Calculated properties

Formula & Symmetry & Case & Method & Remark & Magnetic moment [μB per atom] & measured \\
\hline
cubic CrRuIrAl & F$\bar{4}$3m, cubic & - & r2SCAN meta-GGA & - & 0.00 & - \\
orthorhombic Ru$_{2}$Ir$_{2}$PtB$_{5}$ & Imm2, orthorhombic & - & r2SCAN meta-GGA & - & 0.00 & - \\
monoclinic SrCa$_{3}$Hf$_{4}$O$_{12}$ & Pm, monoclinic & - & HSE06 hybrid DFT & - & 0.00 & - \\
tetragonal HfZr$_{2}$N$_{4}$ & I$\bar{4}$2d, tetragonal & - & r2SCAN meta-GGA & - & 0.00 & - \\
monoclinic Fe$_{2}$Bi$_{3}$SbF$_{16}$ & Cm, monoclinic & - & DFT (PBEsol) & - & 0.36 & - \\
B20 RhSn & - & - & r2SCAN meta-GGA & - & 0.00 & - \\
cubic perovskite BaFeO$_{3}$ & - & at 6 gigapascals & WC & - & 0.70 & BaFeO3 (cubic perovskite, Pm-3m) at ambient pressure: saturation moment per atom 0.7 μB (powder, in a saturating field, magnetisation) \\
orthorhombic V$_{2}$Cr$_{4}$Si$_{5}$ & Ibam, orthorhombic & - & r2SCAN meta-GGA & - & 0.48 & - \\
monoclinic Nb$_{3}$Mn$_{8}$Zn & Cm, monoclinic & - & r2SCAN meta-GGA & - & 0.00 & - \\
γ′-trinickel aluminide & Pm$\bar{3}$m, cubic & - & DFT-LDA & - & 0.12 & saturation moment per atom 0.0575 μB (L12) \\
In31RuTe16S32 & Cm & - & r2SCAN+rVV10 & the magnetic order is undecided & 0.01 & - \\
cubic NpN$_{2}$ & Fm$\bar{3}$m, cubic & - & r2SCAN meta-GGA & - & 0.33 & - \\
tetragonal Hf$_{8}$NiCo$_{3}$ & P4/mmm, tetragonal & - & optPBE-vdW & - & 0.12 & - \\
Fe3PtPdNi7 & Pmmm & +5.4% shear strain between [010] and [001] & r2SCAN meta-GGA & - & 1.28 & - \\
YPt2Si & Pnma & - & r2SCAN meta-GGA & - & 0.00 & - \\
rock salt neptunium bismuthide & - & - & r2SCAN+rVV10 & - & 2.00 & - \\
monoclinic KCuPO$_{4}$·H$_{2}$O & P2$_{1}$/c, monoclinic & - & r2SCAN+U & - & 0.00 & - \\
tetragonal PbSiP$_{2}$ & I$\bar{4}$2d, tetragonal & - & HSE06+D3 & - & 0.00 & - \\
cubic Mg$_{3}$CdS$_{4}$ & P$\bar{4}$3m, cubic & - & r2SCAN meta-GGA & - & 0.00 & - \\
monoclinic Eu(NO$_{3}$)(OH)$_{2}$ & P2$_{1}$, monoclinic & - & r2SCAN+rVV10 & - & 0.00 & - \\
CuZnGaF6 & P-31c & - & r2SCAN meta-GGA & - & 0.00 & - \\
orthorhombic GaTiSbO$_{6}$ & Fdd2, orthorhombic & - & r2SCAN+rVV10 & - & 0.00 & - \\
trigonal Ta$_{3}$Nb$_{2}$CrC$_{6}$ & P3m1, trigonal & -4.5% uniaxial strain parallel to [1$\bar{1}$00] & optB86b-vdW & - & 0.12 & - \\
SmPdGe & Pnma & - & r2SCAN meta-GGA & 4f moments left out & 0.00 & - \\
rhombohedral barium hexafluororhodate(IV) (BaRhF$_{6}$) & R$\bar{3}$, rhombohedral & - & r2SCAN meta-GGA & - & 0.12 & - \\
tetragonal Hf$_{4}$NbGa$_{3}$ & I4/mcm, tetragonal & - & r2SCAN meta-GGA & - & 0.18 & - \\
LaUPu2O8 & Pmmm & - & r2SCAN meta-GGA & - & 0.75 & - \\
tetragonal ZnCoS$_{2}$ & P$\bar{4}$m2, tetragonal & constrained to the ZnCoSe$_{2}$ lattice & vdW-DF2 & - & 0.00 & - \\
trigonal CsAgV$_{2}$Cl$_{8}$ & P$\bar{3}$, trigonal & - & r2SCAN+U+rVV10 & - & 0.33 & - \\
Ba4Bi3HgO12 & R-3 & - & r2SCAN+rVV10 & - & 0.00 & - \\
tetragonal lanthanum oxyhydride (LaHO) & P4/nmm, tetragonal & - & r2SCAN+rVV10 & - & 0.00 & - \\
Ba2Mn2O5 & Ama2 & - & r2SCAN meta-GGA & - & 0.00 & - \\